First-principles data

Mg₃CdTe₄ in No. 215 by r2SCAN => theoretical band gap 2.4 eV [observed: Mg3CdTe4 (alloy, F-43m): band gap = 2.8 eV (film)]
CaCO₃ in No. 182 by r2SCAN => static permittivity 7 [observed: CaCO3 (calcite, R-3c): static permittivity = 8 (typical rounded value, at MHz to GHz)]
zinc-blende GaSb, [111] axis strained uniaxially by +1.5% by r2SCAN => volume 29 Å³ per atom
MgCdSi₂As₄ in No. 7 by r2SCAN => electronic permittivity 9.69
BaCd2P2 in P-3m1 by PBEsol => energy of formation -0.6 eV per atom
LiAlSi in F-43m, at 10 GPa by PBEsol => lowest optical phonon at the zone centre (negative if imaginary) 401.8 cm⁻¹
AlB₂N₃ in No. 36 by PBEsol => density 3.492 g/cm³, mean distance to the nearest neighbour 1.629 Å, lattice constant a 8.276 Å, lattice constant b 4.752 Å, lattice constant c 4.383 Å, mean distance from Al to its 4 nearest neighbours 1.881 Å
cubic SrCl₂, [111] axis strained uniaxially by -1.5% by PBEsol => lowest optical phonon at the zone centre (negative if imaginary) 139.8 cm⁻¹, mean lattice thermal conductivity at 300 K 2.810 W/(m K), lattice thermal conductivity across the c axis at 300 K 2.742 W/(m K), lattice thermal conductivity along the c axis at 300 K 2.946 W/(m K), mean lattice thermal conductivity at 300 K with a single isotope of each element 2.831 W/(m K) [observed: unstrained SrCl2 (Fm-3m): thermal conductivity = 2.2074 W/(m K) (ceramic, 299.01 K, 99% dense, hot pressed with 3 vol% TiO2, corrected for radiation and TiO2, radial heat flow), thermal conductivity = 2.3 W/(m K) (300 K)]
rock-salt LaS in Fm-3m, -1.6% biaxial strain in the (001) plane by PET-OMat-S (machine-learned potential) (remark: without LO-TO splitting) => top optical phonon 273 cm⁻¹
Sc₃Be₈P₈ in No. 164 by PBEsol => resistivity at 300 K of a square wire 8 nm wide 40.8 μΩ cm
Na₃Fe₂N₄ in No. 2 by PBEsol+DMFT at 600 K, paramagnetic => mass enhancement by DMFT 1.8, electronic heat capacity coefficient γ by DMFT, per formula unit 30.8 mJ/(mol K²), largest instantaneous local moment along one axis by DMFT 2.05 μB, paramagnet's largest lasting local moment along one axis by DMFT 1.0 μB, paramagnet's gap by DMFT 0.0 eV
ThHgPo₃ in No. 63 by r2SCAN+rVV10 => density 10.12 g/cm³, energy above competing phases 43 meV/atom, cohesive energy 3.53 eV/atom, states at Fermi level 0.05 per eV per atom
Rh5Te in P4/nmm by PBE => density 9.93 g/cm³, energy above competing phases 24 meV/atom, cohesive energy 5.26 eV/atom, states at Fermi level 0.89 per eV per atom
Y₃Sn₅Bi₂ in No. 65 by r2SCAN+rVV10 => volume 27 Å³ per atom
RbVCl3 in P63/mmc by r2SCAN => lowest optical phonon at the zone centre (negative if imaginary) 23.79 cm⁻¹
Sr₃MgCoO₆ in No. 167, double counting: following, kelvin: 600 by PBEsol+DMFT at 600 K => magnetic ions' share of the states at the poorer edge of that gap 76 %
B₅CN in No. 5 by HSE06 => theoretical band gap 2.6 eV
Be3OF4 in Ima2 by HSE06 => theoretical least direct gap 10.42 eV
RbAu₂As₄ in No. 139 by r2SCAN+rVV10 => density 7.20 g/cm³, energy above competing phases 89 meV/atom, cohesive energy 3.09 eV/atom, states at Fermi level 0.25 per eV per atom
Rb2NiVS4 in Fddd by r2SCAN+rVV10 => energy of formation -1.2 eV per atom
BaMgSi in No. 62 by r2SCAN, harmonic => mean force constant of Ba by r2SCAN 62 N/m
Hf₂GeSiO₈ in No. 119 by r2SCAN => net moment 0.0 μB per atom
Li₃(N₃)Br₂ in No. 12 by r2SCAN => density 2.59 g/cm³
Ti₂Ir₃Pt₃B₂ in No. 99 by PBEsol => density of states within about 0.2 eV of the Fermi level 0.505 states/eV per atom